Crystal, Space group, Case, expt., Method, Remark, Result
Y-Mg-Ru compound Y2MgRu2, #71, -, -, DFT (r2SCAN), -, atomic volume 21.1 A^3/atom
EuTiV2O8, C2, -, -, DFT (r2SCAN), -, mean Bader atomic volume of europium 17.9 Å^3; mean Bader atomic volume of titanium 6.9 Å^3; mean Bader atomic volume of vanadium 7.7 Å^3; mean Bader atomic volume of oxygen 15.9 Å^3
lanthanum nitride (La2N), #166, -, -, r2SCAN+rVV10, -, modulus of rigidity (G) 16.8 GPa; elastic modulus 45.2 GPa; ν 0.34; mass per unit volume 6.19 g/cm³; bulk modulus 47.7 GPa; AU 6.6
zirconium gold carbide (Zr9Au4C6), #166, -, -, DFT (r2SCAN), -, energy relative to competing phases 39 meV per atom; E_coh 6.66 eV per atom; N(EF) 0.50 per eV per atom
(NO2)Cu2F5(11-1) surface, #15, -, -, r2SCAN+rVV10, -, γ_surf 0.38 J m⁻²
cesium cerium actinium selenide (Cs2CeAcSe4), #10, -, -, r2SCAN+rVV10 shifted to the HSE06 gap, -, optical absorption edge at 1 μm⁻¹ (direct transitions only) 4.63 eV; calculated absorption onset energy minus bandgap 1.59 eV; optical absorption edge at 10 μm⁻¹ (direct transitions only) 4.76 eV; coefficient of direct absorption for 589 nm light 0.00 per μm; photovoltaic efficiency limit of a 0.5 μm film from direct optical transitions 1.3 %
barium lanthanum lead oxide (BaLa2PbO6), #148, -, -, MACE-MPA-0 (machine-learned potential), -, second-order elastic constant C44 25.88 GPa; Hill-averaged Poisson ratio 0.301; polycrystalline longitudinal elastic wave velocity vl 4.508 km s⁻¹; S-wave velocity of the polycrystalline material 2.406 km s⁻¹; ΘD (elastic) 302.5 K
strontium bismuth ruthenium oxide (Sr2BiRuO6), #12, -, -, DFT (r2SCAN), -, electron mass in a direction 16° away from the perpendicular to the b–c plane 0.55 m0; electron effective mass along [010] 0.87 m0; effective mass of electrons at an angle of 16° to the crystallographic c axis 0.88 m0
yttrium silver silicide (YAg2Si2), #139, "(101) slab, top layer half a layer of Y, then Ag", -, DFT (r2SCAN), -, outward shift δz of outer Y atoms with respect to mid-slab -0.44 Å
Ag2HgGeS2Se2(110) surface, #42, 8.6 Å thick layer, -, DFT (r2SCAN), -, surface ionisation energy 5.96 eV
BaMn2(PO4)2, R-3, at 300 K, -, r2SCAN+U, -, size of cubic forces relative to harmonic forces in per cent for classical thermal motion 14; percentage of the inverse lifetime of heat-carrying phonons due to four-phonon collisions 11; percentage of lattice thermal conductivity from wave-like tunnelling 12
C11H12N2O3S, #2, -, -, r2SCAN+rVV10, -, C 2p electron count per atom (filled states) 2.7; occupied C 2p band center relative to the valence band maximum -5.00 eV; H 1s electron count per atom (filled states) 0.7; occupied H 1s band center relative to the valence band maximum -5.94 eV; O 2p electron count per atom (filled states) 4.7; occupied O 2p band center relative to the valence band maximum -3.95 eV
Mg2Cd3Te5, I-4m2, -, -, DFT-PBEsol, -, lowest zone-center optical phonon frequency (negative if imaginary) 28.14 1/cm
yttrium magnesium ruthenium silicide (Y2MgRu5Si2), #127, -, -, DFT (r2SCAN), -, wavelength at the reflectance minimum 670 nm; reflectivity at the dip 42 %
P63/mmc Sr(10-11) on R-3 Y6WO12(11-20), -, -, -, r2SCAN+rVV10, -, shortest interatomic distance across the interface 2.32 Å; interface dipole (ID) 1.58 eV
SiSeS, #14, conduction electrons, -, HSE06 with spin–orbit coupling, -, "S (900 K, doping 1e+18 cm⁻³) -742 μV K⁻¹; S (900 K, doping 1e+19 cm⁻³) -544 μV K⁻¹; S (900 K, doping 1e+20 cm⁻³) -346 μV K⁻¹; S (900 K, doping 1e+21 cm⁻³) -153 μV K⁻¹"
alpha-quartz SiO2, P3221, Ge on Si's site next to S on O's site, -, hybrid DFT (HSE06), -, (0/+1) thermodynamic transition level above the valence band edge 1.33 eV; (0/+1) thermodynamic transition level below the conduction band edge 6.45 eV; (−1/0) thermodynamic transition level above the valence band edge 6.84 eV; (−1/0) thermodynamic transition level below the conduction band edge 0.94 eV
Tl3GeTe3, #2, -, -, r2SCAN+rVV10, -, atomic volume 33.8 A^3/atom
palladium copper antimonide (Pd4Cu3Sb2), #12, -, -, DFT (r2SCAN), -, Sb 5p electron count per atom (filled states) 3.5; mean energy of the filled antimony 5p states measured from the Fermi level -4.66 eV
Ag2InAsSe4, P1, -, -, r2SCAN+rVV10, -, occupied As 4s band center relative to the valence band maximum -10.96 eV; As 4p electron count per atom (filled states) 2.8; Se 4p electron count per atom (filled states) 4.5; occupied Se 4p band center relative to the valence band maximum -3.38 eV
rubidium lithium thorium telluride (RbLiThTe3), #63, -, -, r2SCAN+rVV10, -, Rb 4p electron count per atom (filled states) 6.0; occupied Rb 4p band center relative to the valence band maximum -10.58 eV; Th 6d electron count per atom (filled states) 2.4; Th 5f electron count per atom (filled states) 0.6; occupied Th 5f band center relative to the valence band maximum -0.66 eV; Te 5s electron count per atom (filled states) 1.7
tungsten disulfide, #187, under 0.5 GPa pressure, WS2 (R3m) at ambient pressure: volume = 17.74 Å³/atom (diffraction), HSE06+D3, -, atomic volume 18.2 A^3/atom
TiP/β-Ga2O3(001) Schottky junction, -, -, -, r2SCAN with HSE06 band edges, this method failed its lab check, electron injection barrier 0.00 eV; hole injection barrier 4.19 eV
zinc oxysulfate, #11, point defect O_i, -, r2SCAN with HSE06 band edges, -, (+1/+2) thermodynamic transition level below the conduction band edge 5.47 eV; (0/+1) thermodynamic transition level above the valence band edge 1.18 eV; (0/+1) thermodynamic transition level below the conduction band edge 4.44 eV; (−2/−1) thermodynamic transition level above the valence band edge 3.13 eV; (−2/−1) thermodynamic transition level below the conduction band edge 2.49 eV
wurtz-stannite Ag2CdGeS4, -, -, "Ag2CdGeS4 (orthorhombic): band gap = 2.32 eV; Ag2CdGeS4 (orthorhombic, Pna2_1, Pna21): band gap = 2.32 eV", hybrid DFT (HSE06), -, calculated lowest direct bandgap 1.79 eV; calculated electronic band gap Eg with SOC included 1.78 eV
potassium cadmium rhodium fluoride (KCd2RhF8), #10, -, -, DFT (r2SCAN), -, electron density-of-states effective mass 1.9 m0; conduction-band effective DOS at 300 K 6.8e+19 cm⁻³; splitting between the lowest and second-lowest conduction bands 0.61 eV; hole effective mass 19 m0; hole DOS mass mdh 17 m0; effective DOS Nv (T = 300 K) 1.8e+21 cm⁻³
Mg-Zr compound Mg5Zr7, #8, -, -, DFT (r2SCAN), -, "plasma energy 1.56 eV; square root of the mean-square Fermi velocity 1.81 ×10⁵ m/s; bulk resistivity × electron mean free path 40.2 ×10⁻¹⁶ Ω m²; minimum plasma frequency 1.37 eV; ωp,max 1.65 eV; ρλ product along the best axis 36.6 ×10⁻¹⁶ Ω m²"
KAg11V4O16, Pbca, -, -, r2SCAN+rVV10, -, atomization energy per atom 4.54 eV per atom
Y11ThTa3TcO28, P2, -, -, DFT (r2SCAN), -, min ω_opt(Γ) 39 1/cm; highest Γ-point phonon frequency without LO–TO splitting 885 1/cm
Ta-Pd-Pt compound Ta2PdPt, #65, -, -, DFT (r2SCAN), -, L* (CIELAB colour) 82; CIELAB red-green coordinate a* -1; b* 8; C* value in CIELAB color space 8
PmCuMgSe3, P21/m, -, -, hybrid DFT (HSE06), 4f levels left out, calculated lowest direct bandgap 1.50 eV
La-Mg-Pd compound LaMg2Pd9, #123, -, -, DFT (r2SCAN), -, Mg quadrupolar coupling constant CQ (absolute value) 0.757 MHz; highest-frequency Mg NQR line 0.227 MHz